Compound & Symmetry & System & Theory & Result & measured \\
\hline
CrCo & Pmma & (001) surface, 8.6 Å film & PBEsol+DMFT & electronic heat capacity coefficient γ 9.424 mJ/(mol K²) & - \\
Ho₂Ni₃B₆ & Cmmm & - & r2SCAN & energy above hull 0.0 meV/atom; states at Fermi level 0.32 per eV per atom; unenhanced Sommerfeld coefficient 8.4 mJ/(mol K²); density 8.34 g/cm³; net moment without 4f moments 0.54 μB per formula unit & - \\
ZrTiCoPd & P4mm & - & r2SCAN & energy above hull 87 meV/atom; cohesive energy 5.26 eV/atom; states at Fermi level 0.58 per eV per atom; unenhanced Sommerfeld coefficient 5.48 mJ/(mol K²); density 8.00 g/cm³ & - \\
Li₂GeO₃ & Cmc2₁ & element: Li & r²SCAN, harmonic & ratio of the lowest phonon gap's upper edge to its lower (1 if there is no gap) by r2SCAN 1.11; zero-point energy by r2SCAN 78.3 meV per atom; vibrational entropy at 298 K by r2SCAN 93.0 J/(mol K); mean frequency of Li's vibrations by r2SCAN 419 cm⁻¹; mean force constant of Li by r2SCAN 77 N/m; root-mean-square displacement of Li along one axis at 0 K by r2SCAN 0.081 Å & - \\
D019 Ni₃Sn & - & - & PBEsol with spin–orbit coupling & electron phonon coupling lambda 0.15; three lowest branches share of lambda 19 %; superconducting temperature 0.00 K; superconducting temperature anisotropic 0.00 K; Sommerfeld coefficient with phonon enhancement 5.9 mJ/(K² mol of formula units); states of both spins at Fermi level 0.54 per eV per atom & Sommerfeld coefficient = 9 mJ/(mol K²) (from the heat capacity, on a polycrystal) \\
Ti5Co4Ag & P4/mmm & - & r2SCAN & energy above hull 45 meV/atom; cohesive energy 4.81 eV/atom; states at Fermi level 0.60 per eV per atom; unenhanced Sommerfeld coefficient 14.1 mJ/(mol K²); density 6.86 g/cm³ & - \\
α-NaCuPO₄ & - & - & r2SCAN & isochoric heat capacity (50 K) 21.0 J/(mol K); isochoric heat capacity (100 K) 56.7 J/(mol K); isochoric heat capacity (200 K) 98.7 J/(mol K); isochoric heat capacity (298 K) 122.5 J/(mol K); isochoric heat capacity (600 K) 154.7 J/(mol K); isochoric heat capacity (1000 K) 166.6 J/(mol K) & - \\
SrSc2ZrO6 & P-3m1 & - & PBEsol & lowest optical phonon at the zone centre (negative if imaginary) 64.12 cm⁻¹; mean electronic relative permittivity 4.463; mean linear thermal expansion coefficient at 300 K 7.911 10⁻⁶/K; heat capacity at constant pressure at 300 K 199.4 J/(mol K); entropy at 298.15 K 207.9 J/(mol K); long-wavelength refractive index (mean over directions) 2.112 & - \\
In₃Te & P6₃/mmc & - & r²SCAN+rVV10 & energy above hull 169 meV/atom; cohesive energy 2.66 eV/atom; states at Fermi level 0.38 per eV per atom; unenhanced Sommerfeld coefficient 3.60 mJ/(mol K²); density 6.84 g/cm³; formation energy with spin-orbit coupling -0.047 eV/atom & - \\
La₆MnSn₂S₁₄ & P3 & - & r2SCAN & isochoric heat capacity (50 K) 166 J/(mol K); isochoric heat capacity (100 K) 345 J/(mol K); isochoric heat capacity (200 K) 490 J/(mol K); isochoric heat capacity (298 K) 531 J/(mol K); isochoric heat capacity (600 K) 564 J/(mol K); isochoric heat capacity (1000 K) 570 J/(mol K) & - \\
TaV₄Ga₃ & Immm & - & r2SCAN & energy above hull 89 meV/atom; cohesive energy 4.61 eV/atom; states at Fermi level 0.54 per eV per atom; unenhanced Sommerfeld coefficient 10.24 mJ/(mol K²); density 8.59 g/cm³; formation energy with spin-orbit coupling -0.215 eV/atom & - \\
Mo₂PtNi & Pmm2 & - & PBEsol+DMFT & electronic heat capacity coefficient γ 9.512 mJ/(mol K²) & - \\